Calculated properties

## InGa3Al2Sb6 (C222)
PBEsol results
computed minimum vertical band gap: 0.378 eV

## CuAu-ordered InGaP2 (P-4m2)
PBE0@PBE results
computed minimum vertical band gap: 2.431 eV
experimental value: InGaP2 (alloy, F-43m): band gap 1.9 eV (295 K)

## alpha-Bi$_{2}$SeO$_{5}$
MVS results
computed minimum vertical band gap: 3.543 eV

## monoclinic CdAg$_{2}$GeSe$_{2}$Te$_{2}$ (C2, no. 5)
GW (G0W0 from r2SCAN) results
computed minimum vertical band gap: 0.630 eV

## trigonal Al$_{3}$GaAsP$_{3}$ (P3m1, no. 156)
SCAN+rVV10 results
computed minimum vertical band gap: 1.903 eV

## tetragonal Mg$_{4}$PbSeTe$_{4}$ (I4/mmm, no. 139), pressurized to 4 GPa
LAK results
computed minimum vertical band gap: 1.237 eV

## trigonal ZrSe$_{2}$O$_{6}$ (P-3m1, no. 164), -1.5% biaxial strain parallel to (0001)
HSE06+D3 results
remark: doubtful: it relaxed to a cell whose proportions differ from the given one's by over 8%
computed minimum vertical band gap: 5.623 eV
directional harmonic mean hole mass ⟨1/m$_{h}$*⟩⁻¹: 8.236 m0
strain energy: 4.306 meV atom⁻¹
average in-plane stress (tensile positive): -2.624 GPa

## rhombohedral Sr$_{2}$TeI$_{2}$ (R-3m, no. 166)
rev-vdW-DF2 results
computed minimum vertical band gap: 3.220 eV